{"compound": "Ba3Si4", "space_group": "Immm", "method": "DFT (r2SCAN)", "atomic volume [Å³/atom]": 28.6}
{"compound": "MgZr8", "space_group": "I4/mmm", "method": "DFT (PBEsol)", "atomic volume [Å³/atom]": 22.1}
{"compound": "LaNi4Si", "space_group": "Cmmm", "method": "DFT (r2SCAN)", "atomic volume [Å³/atom]": 14.1}
{"compound": "NbW7", "space_group": "Im-3m", "method": "DFT (r2SCAN)", "atomic volume [Å³/atom]": 16.1}
{"compound": "trisodium niobate (Na3NbO4)", "space_group": "C2/m", "method": "DFT (r2SCAN)", "atomic volume [Å³/atom]": 12.1, "measured": "volume 12.25 Å³/atom (300 K, diffraction)"}
{"compound": "AgAlS2", "space_group": "Ama2", "method": "DFT (r2SCAN)", "atomic volume [Å³/atom]": 21.3, "measured": "AgAlS2 (P3m1): volume 18.14 Å³/atom (diffraction)"}
{"compound": "ZrAl2Si", "space_group": "I4/mmm", "method": "DFT (r2SCAN)", "atomic volume [Å³/atom]": 16.7}
{"compound": "NbVNi2", "space_group": "P4/mmm", "method": "DFT (r2SCAN)", "atomic volume [Å³/atom]": 12.8}
{"compound": "alpha-SnO", "space_group": "P4/nmm", "method": "PET-MAD (a learned potential that was trained on r2SCAN), at its own relaxed structure and not DFT's", "atomic volume [Å³/atom]": 18.6, "measured": "volume 17.46 Å³/atom (diffraction)"}
{"compound": "CuPt2S4", "space_group": "P2/m", "method": "HSEsol", "atomic volume [Å³/atom]": 17.4}
{"compound": "K3Ca2IrO6", "space_group": "C2/m", "method": "DFT (r2SCAN)", "atomic volume [Å³/atom]": 14.7}
{"compound": "Ta2MoMn", "space_group": "Fm-3m", "method": "DFT (r2SCAN)", "atomic volume [Å³/atom]": 15.5}
{"compound": "Cs4AlGa3H8", "space_group": "Cm", "method": "hybrid DFT (HSE06)", "atomic volume [Å³/atom]": 23.2}
{"compound": "KReO2F4", "space_group": "P-42_1m", "method": "r2SCAN+rVV10", "atomic volume [Å³/atom]": 17.2}
{"compound": "Mg2Au", "space_group": "P-62m", "method": "DFT (r2SCAN)", "atomic volume [Å³/atom]": 19.6, "measured": "Mg2Au (Pnma): volume 18.99 Å³/atom (diffraction)"}
{"compound": "Ca3P2", "space_group": "P-3m1", "method": "r2SCAN+rVV10", "atomic volume [Å³/atom]": 26.1}